Simulation summary

r2SCAN meta-GGA run on intermetallic ZrFe₄Al (F4̄3m) finished: largest atomic magnetic moment = 2.30 Bohr magnetons, magnetic polarization J = 1.07 T, unsigned degree of spin polarisation at E_F = 22 %, energy gain of the FM state over the most stable alternative spin configuration = 72 meV per magnetic atom
r2SCAN meta-GGA run on MnCo3B4 (Pm) finished: largest atomic magnetic moment = 2.20 Bohr magnetons, magnetic polarization J = 0.42 T, unsigned degree of spin polarisation at E_F = 64 %, energy gain of the FM state over the most stable alternative spin configuration = 12 meV per magnetic atom; vs experimental value: Co0.75Mn0.25B (alloy, Pnma): saturation moment per atom 0.2646 μB (VSM)
r2SCAN meta-GGA run on yttrium iron cobalt germanide Y₂Fe₃CoGe₄ (P4̄m2) finished: largest atomic magnetic moment = 2.82 Bohr magnetons, magnetic polarization J = 0.68 T, unsigned degree of spin polarisation at E_F = 14 %, energy gain of the FM state over the most stable alternative spin configuration = 17 meV per magnetic atom
r2SCAN meta-GGA run on Fe7Ni5 (P4/mmm) finished: largest atomic magnetic moment = 3.02 Bohr magnetons, magnetic polarization J = 1.99 T, unsigned degree of spin polarisation at E_F = 61 %, energy gain of the FM state over the most stable alternative spin configuration = 40 meV per magnetic atom